DFT results

formula & space group & method & result & experiment \\
\hline
PRuY & Pnma & r2SCAN & plasma frequency 2.12 eV; rms Fermi velocity 2.77 ×10⁵ m/s; resistivity times mean free path 32.3 ×10⁻¹⁶ Ω m²; lowest plasma frequency 1.71 eV; highest plasma frequency 2.30 eV; resistivity times mean free path along best axis 26.6 ×10⁻¹⁶ Ω m² & - \\
Ba3Bi4Li4 & Immm & r²SCAN+rVV10 & plasma frequency 1.34 eV; rms Fermi velocity 3.80 ×10⁵ m/s; resistivity times mean free path 113 ×10⁻¹⁶ Ω m²; lowest plasma frequency 0.56 eV; highest plasma frequency 1.92 eV; resistivity times mean free path along best axis 61.2 ×10⁻¹⁶ Ω m² & - \\
Ga4NiPt2Sr & R-3m & r2SCAN & plasma frequency 5.10 eV; rms Fermi velocity 7.62 ×10⁵ m/s; resistivity times mean free path 15.7 ×10⁻¹⁶ Ω m²; lowest plasma frequency 2.50 eV; highest plasma frequency 6.00 eV; resistivity times mean free path along best axis 11.6 ×10⁻¹⁶ Ω m² & - \\
GaMn & I41/amd & r2SCAN & plasma frequency 4.96 eV; rms Fermi velocity 6.70 ×10⁵ m/s; resistivity times mean free path 16.2 ×10⁻¹⁶ Ω m²; lowest plasma frequency 3.43 eV; highest plasma frequency 5.57 eV; resistivity times mean free path along best axis 13.7 ×10⁻¹⁶ Ω m² & - \\
Fe4PtV & F-43m & r2SCAN & plasma frequency 3.57 eV; rms Fermi velocity 3.29 ×10⁵ m/s; resistivity times mean free path 14.5 ×10⁻¹⁶ Ω m²; spin polarisation of current 26 % & - \\
In4MgPd15 & P4/mmm & r2SCAN & plasma frequency 4.50 eV; rms Fermi velocity 4.06 ×10⁵ m/s; resistivity times mean free path 11.8 ×10⁻¹⁶ Ω m²; lowest plasma frequency 3.81 eV; highest plasma frequency 4.81 eV; resistivity times mean free path along best axis 10.2 ×10⁻¹⁶ Ω m² & - \\
CoMo4V5 & P4/mmm & r2SCAN & plasma frequency 5.46 eV; rms Fermi velocity 4.46 ×10⁵ m/s; resistivity times mean free path 8.63 ×10⁻¹⁶ Ω m²; lowest plasma frequency 4.32 eV; highest plasma frequency 5.95 eV; resistivity times mean free path along best axis 7.24 ×10⁻¹⁶ Ω m² & - \\
As4CoPdSr2 & Amm2 & r2SCAN & plasma frequency 2.50 eV; rms Fermi velocity 3.90 ×10⁵ m/s; resistivity times mean free path 33.5 ×10⁻¹⁶ Ω m²; lowest plasma frequency 1.31 eV; highest plasma frequency 3.04 eV; resistivity times mean free path along best axis 23.7 ×10⁻¹⁶ Ω m² & - \\
ordered LaMg0.5Zn2.5 & Cmcm & r2SCAN & plasma frequency 2.70 eV; rms Fermi velocity 3.10 ×10⁵ m/s; resistivity times mean free path 22.4 ×10⁻¹⁶ Ω m²; lowest plasma frequency 1.97 eV; highest plasma frequency 3.09 eV; resistivity times mean free path along best axis 17.9 ×10⁻¹⁶ Ω m² & - \\
MnCo2Al4 & R-3m & r2SCAN & plasma frequency 4.13 eV; rms Fermi velocity 5.17 ×10⁵ m/s; resistivity times mean free path 15.5 ×10⁻¹⁶ Ω m²; lowest plasma frequency 1.30 eV; highest plasma frequency 4.98 eV; resistivity times mean free path along best axis 10.8 ×10⁻¹⁶ Ω m² & - \\
C2ScTa2 & C2/c & r2SCAN & plasma frequency 3.18 eV; rms Fermi velocity 3.72 ×10⁵ m/s; resistivity times mean free path 19.7 ×10⁻¹⁶ Ω m²; lowest plasma frequency 2.61 eV; highest plasma frequency 4.03 eV; resistivity times mean free path along best axis 13.1 ×10⁻¹⁶ Ω m² & - \\
Ga3Pd12Ta & P4/mmm & r2SCAN & plasma frequency 3.22 eV; rms Fermi velocity 3.29 ×10⁵ m/s; resistivity times mean free path 17.9 ×10⁻¹⁶ Ω m²; lowest plasma frequency 2.36 eV; highest plasma frequency 3.58 eV; resistivity times mean free path along best axis 15.5 ×10⁻¹⁶ Ω m² & - \\
La7Ni3 & P63mc & r2SCAN & plasma frequency 1.83 eV; rms Fermi velocity 1.99 ×10⁵ m/s; resistivity times mean free path 31.4 ×10⁻¹⁶ Ω m²; lowest plasma frequency 1.67 eV; highest plasma frequency 2.11 eV; resistivity times mean free path along best axis 24.3 ×10⁻¹⁶ Ω m² & - \\
Mg4Pd9Al24 & P-1 & r2SCAN & plasma frequency 3.75 eV; rms Fermi velocity 6.25 ×10⁵ m/s; resistivity times mean free path 23.7 ×10⁻¹⁶ Ω m²; lowest plasma frequency 2.69 eV; highest plasma frequency 4.25 eV; resistivity times mean free path along best axis 18.9 ×10⁻¹⁶ Ω m² & - \\
Ag3Ba2In2 & Cmcm & r2SCAN & plasma frequency 3.19 eV; rms Fermi velocity 4.78 ×10⁵ m/s; resistivity times mean free path 25.1 ×10⁻¹⁶ Ω m²; lowest plasma frequency 2.85 eV; highest plasma frequency 3.53 eV; resistivity times mean free path along best axis 22.5 ×10⁻¹⁶ Ω m² & - \\
Zr6Pd16Al7 & Fm-3m & r2SCAN & plasma frequency 2.81 eV; rms Fermi velocity 3.09 ×10⁵ m/s; resistivity times mean free path 20.6 ×10⁻¹⁶ Ω m² & - \\
AsCu2PSi2Zr2 & P4mm & r2SCAN & plasma frequency 3.30 eV; rms Fermi velocity 6.80 ×10⁵ m/s; resistivity times mean free path 32.0 ×10⁻¹⁶ Ω m²; lowest plasma frequency 2.14 eV; highest plasma frequency 3.75 eV; resistivity times mean free path along best axis 25.9 ×10⁻¹⁶ Ω m² & - \\
FeIn4Ir5 & P4/mmm & r2SCAN & plasma frequency 3.88 eV; rms Fermi velocity 4.93 ×10⁵ m/s; resistivity times mean free path 17.9 ×10⁻¹⁶ Ω m²; lowest plasma frequency 2.54 eV; highest plasma frequency 4.39 eV; resistivity times mean free path along best axis 14.2 ×10⁻¹⁶ Ω m² & - \\
AlB4Ta & P6/mmm & r2SCAN & plasma frequency 4.91 eV; rms Fermi velocity 8.51 ×10⁵ m/s; resistivity times mean free path 18.0 ×10⁻¹⁶ Ω m²; lowest plasma frequency 4.29 eV; highest plasma frequency 5.20 eV; resistivity times mean free path along best axis 16.3 ×10⁻¹⁶ Ω m² & - \\
Al2MgPt4Y & R-3m & r2SCAN & plasma frequency 5.11 eV; rms Fermi velocity 6.31 ×10⁵ m/s; resistivity times mean free path 13.5 ×10⁻¹⁶ Ω m²; lowest plasma frequency 3.72 eV; highest plasma frequency 5.68 eV; resistivity times mean free path along best axis 10.8 ×10⁻¹⁶ Ω m² & - \\
Ca2GaGe3Rh4 & P-4m2 & r2SCAN & plasma frequency 4.17 eV; rms Fermi velocity 5.21 ×10⁵ m/s; resistivity times mean free path 15.6 ×10⁻¹⁶ Ω m²; lowest plasma frequency 3.32 eV; highest plasma frequency 4.54 eV; resistivity times mean free path along best axis 12.9 ×10⁻¹⁶ Ω m² & - \\
B2CHoRh2 & I4/mmm & r2SCAN & plasma frequency 4.67 eV; rms Fermi velocity 5.48 ×10⁵ m/s; resistivity times mean free path 13.6 ×10⁻¹⁶ Ω m²; lowest plasma frequency 4.36 eV; highest plasma frequency 4.82 eV; resistivity times mean free path along best axis 13.0 ×10⁻¹⁶ Ω m² & - \\
TiSe2 (titanium diselenide) & R-3m & r²SCAN+rVV10 & plasma frequency 1.82 eV; rms Fermi velocity 3.92 ×10⁵ m/s; resistivity times mean free path 66.4 ×10⁻¹⁶ Ω m²; lowest plasma frequency 0.62 eV; highest plasma frequency 2.18 eV; resistivity times mean free path along best axis 48.1 ×10⁻¹⁶ Ω m² & TiSe2 (P-3m1): plasma energy = 0.992 eV (single crystal, in the basal plane, 300 K, Drude-Lorentz fit to infrared reflectance) \\
CuPd3Zn & Cmcm & r2SCAN & plasma frequency 5.38 eV; rms Fermi velocity 7.31 ×10⁵ m/s; resistivity times mean free path 12.9 ×10⁻¹⁶ Ω m²; lowest plasma frequency 5.02 eV; highest plasma frequency 6.00 eV; resistivity times mean free path along best axis 10.9 ×10⁻¹⁶ Ω m² & - \\